Computed values

We ran AM05 on ordered Ge0.25Si0.75 (P3m1, No. 156) and found that its hole effective mass (harmonic mean over directions) is 0.203 mₑ.
When CaMgS2 (P4/mmm, No. 123) is calculated with PBEsol+D3(BJ), the hole effective mass (harmonic mean over directions) is 0.426 mₑ and the ΔH_mix relative to CaS (Fm-3m) and MgS (Fm-3m) is 59.40 meV/atom.
When ordered Mg0.5Zn0.5O (P-6m2, No. 187) (-1% equibiaxial strain in (0001)) is calculated with DFT (PBEsol), the hole effective mass (harmonic mean over directions) is 1.001 mₑ, the Hill shear modulus is 50.68 GPa, the modulus of elasticity (Hill average) is 136.7 GPa, the C11 is 213.3 GPa and the C12 is 158.2 GPa.
We ran GLLB-SC on MgHg2S2Se (P3m1) and found that its hole effective mass (harmonic mean over directions) is 0.206 mₑ.
When pyrite FeS2 (Pa-3, No. 205) (at 5 GPa) is calculated with GLLB-SC (remark: doubtful), the hole effective mass (harmonic mean over directions) is 2.245 mₑ.
We ran vdW-DF on wurtzite ZnS (P63mc, No. 186) (uniaxial strain ∥ [0001]: -1%) and found that its hole effective mass (harmonic mean over directions) is 0.421 mₑ, its energy relative to the unstrained structure is 0.572 meV/atom and its uniaxial stress (tension positive) is -0.786 GPa. Experimentally, unstrained ZnS (P63mc) has a hole mass of 1.4 m_e (along c, top).
When Na8SO3 (Pm-3m) is calculated with DFT (PBEsol) (remark: doubtful), the hole effective mass (harmonic mean over directions) is 3.851 mₑ.
We ran DFT (PBE) on rutile MgF2 (P42/mnm, No. 136) (at 2 GPa) and found that its hole effective mass (harmonic mean over directions) is 3.040 mₑ.